DFT results

- yttrium silver aluminum germanide Y3AgAl3Ge2 (space group P-62m, hexagonal): r2SCAN meta-GGA average interband contribution to Im(ε) in the 800–2500 nm range 29
- CeNiUO6 (space group P-31c): r2SCAN+U electron effective mass for density of states calculations 42 m_e, effective density of states at the conduction band edge at 300 K 6.8e+21 per cm³, energy distance to the next-lowest conduction band with the same spin orientation 0.00 eV, spin splitting between the conduction band edges 0.04 eV, hole effective mass 7.1 m_e, hole DOS effective mass 9.8 m_e
- Ti-Fe-Ir compound Ti5Fe4Ir (space group P4/mmm, tetragonal): r2SCAN+rVV10 (remark: doubtful) magnetic moment per atom 0.15 μB per atom
- barium gadolinium oxide BaGdO3 (space group R-3c, rhombohedral): r2SCAN meta-GGA enthalpy of formation -2.94 eV/atom
- Ti-Pt-Al compound TiPtAl (space group P-62m, hexagonal): r2SCAN meta-GGA Ti 3d partial density of states at the Fermi level per eV per Ti atom 0.73, Pt 5d partial density of states at the Fermi level per eV per Pt atom 0.14, Al 3p partial density of states at the Fermi level per eV per Al atom 0.088
- NbBa3As3O (space group Pnma, orthorhombic): r2SCAN+rVV10 energy spacing of the two uppermost valence bands 0.00 eV
- thallium bismuth chromium telluride Tl3Bi2CrTe6 (space group C2/m, monoclinic): r2SCAN+rVV10 average volume per atom 32.6 Å3/atom
- La-Al compound LaAl5 (space group P6/mmm, hexagonal): r2SCAN meta-GGA K_0 77 GPa
- scandium gallium fluoride ScGaF6 (space group Fm-3m, cubic): r2SCAN meta-GGA n(F 2p) per atom summed over filled states 5.6, fluorine 2p band centre (filled states only, valence band top at zero) -1.41 eV
- In2GeS (space group I-42d, tetragonal): r2SCAN+rVV10 phonon cutoff frequency 273 cm^-1, highest Γ-point LO phonon wavenumber 273 cm^-1, arithmetic mean of the phonon frequencies 156 cm^-1, first-moment Debye temperature 299 K, maximum phonon gap width Δω_max 32 cm^-1, E_ZPE 29.0 meV atom⁻¹
- CaC6 (space group P63/mmc): r2SCAN meta-GGA ε_2 at 0.5 eV excluding the intraband (Drude) term 20, ε_2 at 0.75 eV excluding the intraband (Drude) term 6.9, ε_2 at 1 eV excluding the intraband (Drude) term 3.5, ε_2 at 1.25 eV excluding the intraband (Drude) term 2.6, ε_2 at 1.5 eV excluding the intraband (Drude) term 2.1, ε_2 at 2 eV excluding the intraband (Drude) term 2.0
- francium copper manganese sulfide Fr2CuMnS4 (space group Fddd, orthorhombic): r2SCAN+rVV10 magnetic moment per atom 0.25 μB per atom
- potassium nickel telluride K2NiTe2 (space group Immm, orthorhombic): r2SCAN+rVV10 shortest Ni–Te bond length 2.53 Å, shortest K–Te bond length 3.49 Å
- silver vanadium oxide Ag2V2O7 (space group C2/c, monoclinic): HSE06 hybrid DFT calculated min. direct gap 2.06 eV
- ZnGeTeO6 (space group P312, trigonal): r2SCAN meta-GGA E above hull 9 meV atom⁻¹, crystal binding energy relative to isolated atoms 4.17 eV/atom, crystal density 6.19 g/cm³, energy of formation including the spin-orbit interaction -1.425 eV/atom
- lanthanum cobalt silicide La2Co3Si (space group R-3m, rhombohedral): r2SCAN meta-GGA average interband contribution to Im(ε) in the 800–2500 nm range 37
- Os(0001) on WO3(001) (monoclinic tungsten trioxide structure): r2SCAN+rVV10 (remark: this method failed a lab check: a work of adhesion's change between two substrates) W_sep 0.890 J m⁻², work of adhesion (capped at twice the metal surface energy) 0.893 J m⁻², contact angle θ 139 degrees
- Zn2GeSiN4 (space group P2_1, monoclinic), temperature: 300, mass of: Si, mass: 72.6: Boltzmann equation in r2SCAN, with Si's mass set to 72.6 directionally averaged κ_L at 300 K from the r2SCAN phonon BTE with one element's mass altered 56.56 W/(m·K), largest principal value of the r2SCAN BTE lattice thermal conductivity tensor at 300 K with the mass of one element artificially altered 61.62 W/(m·K), r2SCAN BTE phonon thermal conductivity κ_ph in the direction of poorest heat conduction at 300 K, with one element assigned a different mass 53.88 W/(m·K), κ_L,max/κ_L,min at 300 K (r²SCAN, BTE, mass of one element modified) 1.14, mean phonon thermal conductivity of the isotopically pure crystal at 300 K from the Boltzmann transport equation in r2SCAN, with the mass of one element altered 59.75 W/(m·K), r²SCAN BTE mode-averaged phonon linewidth normalized by frequency at 300 K with mass substitution on one element 0.75 %
- actinium aluminum oxide AcAlO3 (space group Pm-3m, cubic): r2SCAN meta-GGA crystal density 8.71 g/cm³, formation energy with respect to competing phases -111 meV atom⁻¹, crystal binding energy relative to isolated atoms 6.72 eV/atom
- manganese titanium oxide MnTiO3 (space group R-3c, rhombohedral): r2SCAN+U mean Bader atomic volume of manganese 10.4 Å3, mean Bader atomic volume of titanium 6.7 Å3, mean Bader atomic volume of oxygen 12.0 Å3
- gahnite (Al2ZnO4): rev-vdW-DF2 (remark: without LO-TO splitting) highest Γ-point phonon frequency 749 cm^-1 [experimental value: highest zone-centre phonon = 758 cm⁻¹ (single crystal, Raman)]
- KMgH3 (space group Pm-3m): r2SCAN+rVV10 K_0 39 GPa
- V-Zn-Al compound V2ZnAl (space group P4/mmm, tetragonal): r2SCAN meta-GGA average net Bader charge per V atom 0.44 e, average net Bader charge per Zn atom -1.08 e, average net Bader charge per Al atom 0.21 e
- Eu-Yb-Hg-Bi compound EuYbHg2Bi4 (space group I4mm, tetragonal): r2SCAN+rVV10 resistivity × MFP, worst axis 43.5 ×10⁻¹⁶ Ω m²
- K3BAs2 (space group C2/c), K vacancy, site 4e at 0 0.15 0.25: r2SCAN+rVV10 with HSE06 band edges (remark: further charges may be stable) number of unpaired electrons (q = 0) 1, number of unpaired electrons (q = -1) 0.00
- Y-Zr-Rh compound YZr4Rh5 (space group P4/mmm, tetragonal): r2SCAN meta-GGA reflectivity (450 nm) 36 %, reflectivity (550 nm) 42 %, reflectivity (633 nm) 49 %, reflectivity (650 nm) 50 %
- Y-Ru-Ga compound Y2Ru3Ga (space group R-3m, rhombohedral), (0001) surface: RPBE RPBE molecular adsorption energy of N2 -1.20 eV
- BaPtCm2O5 (space group P4/mbm): r2SCAN shifted to the HSE06 gap zero-frequency electronic refractive index 2.30, ε_∞ 5.30, index of refraction n for 589 nm light 2.38, long-wavelength Δn 0.037, Δn at 589 nm 0.047, Abbe number 23
- Eu-Mg-Cu compound EuMg2Cu9 (space group P6_3/mmc, hexagonal): r2SCAN meta-GGA electric field gradient V_zz at Eu 5.86 ×10²¹ V/m², asymmetry parameter of the electric field gradient at Eu 0.00, Eu quadrupolar coupling constant C_Q (absolute value) 128 MHz, highest Eu NQR frequency 38.4 MHz, electric field gradient V_zz at Mg 0.08 ×10²¹ V/m², asymmetry parameter of the electric field gradient at Mg 0.00
- lithium lead tin chloride Li2PbSnCl6 (space group R3, rhombohedral): r2SCAN+rVV10 shifted to the HSE06 gap E_onset (direct absorption, α = 1/μm) 4.53 eV, calculated onset energy in excess of the band gap E_g 0.12 eV, E_onset (direct absorption, α = 10/μm) 4.57 eV, 589 nm absorption coefficient due to k-conserving transitions 0.00 per μm, ideal solar cell efficiency η (thickness L = 0.5 μm, direct absorption) 0.0 %
- lead magnesium rhenium oxide Pb2MgReO6 (space group Fm-3m, cubic): r2SCAN meta-GGA shear modulus G 65.6 GPa, Young's modulus 171 GPa, Poisson coefficient 0.30, crystal density 9.54 g/cm³, bulk modulus of elasticity 146 GPa, universal anisotropy index A^U 0.11
- Y-Zr-Zn compound Y2ZrZn6 (space group P6/mmm, hexagonal): r2SCAN meta-GGA hyperbolic spectral bandwidth Δ(ħω) 0.00 eV, average interband contribution to Im(ε) in the 800–2500 nm range 30